Q: What does vdW-DF-cx give for C5H10CdN4O4S2 (space group P212121) (at 6 gigapascals) (remark: doubtful)?
A: The hole effective mass mh* harmonically averaged over directions is 3.386 m_0.

Task: estimate the GGA-PBEsol result for Hg2GeTe4 (space group I-42m).
Answer: hole effective mass mh* harmonically averaged over directions 0.095 m_0, Hill shear modulus 11.86 GPa, E_VRH 30.69 GPa, single-crystal elastic constant C11 38.53 GPa and single-crystal elastic constant C12 13.47 GPa
Experimentally, Hg2GeTe4 (I-4) has a hole mass of 0.21 m_e (polycrystal, 323 K, density-of-states mass from Seebeck and Hall data).

Q: What does GGA-PBEsol give for Mg3Be2Se2Te3 (space group R3m)?
A: The hole effective mass mh* harmonically averaged over directions is 0.442 m_0.

Q: What does r2SCAN meta-GGA give for half-Heusler IrTiSb?
A: The hole effective mass mh* harmonically averaged over directions is 0.543 m_0.

Q: What does GGA-PBEsol give for Al3Ga4Sb7 (space group R3m)?
A: The hole effective mass mh* harmonically averaged over directions is 0.074 m_0, the Hill shear modulus is 30.35 GPa, the E_VRH is 76.36 GPa, the single-crystal elastic constant C11 is 98.11 GPa and the single-crystal elastic constant C12 is 32.42 GPa.

Q: What does r2SCAN meta-GGA give for SnGa2ZnO6 (space group R3) (+3% [11-20] uniaxial strain)?
A: The hole effective mass mh* harmonically averaged over directions is 1.965 m_0, the strain energy Es is 7.108 meV per atom and the uniaxial stress σ (positive in tension) is 7.226 GPa.

Q: What does GLLB-SC give for Zn3Cd3Se5Te (space group P3m1)?
A: The hole effective mass mh* harmonically averaged over directions is 0.298 m_0.

Task: estimate the GGA-PBEsol result for Al2Ga2NP3 (space group C2).
Answer: hole effective mass mh* harmonically averaged over directions 0.308 m_0, Hill shear modulus 56.99 GPa, E_VRH 144.5 GPa, ν_VRH 0.268 and Vickers hardness HV from an empirical formula 8.605 GPa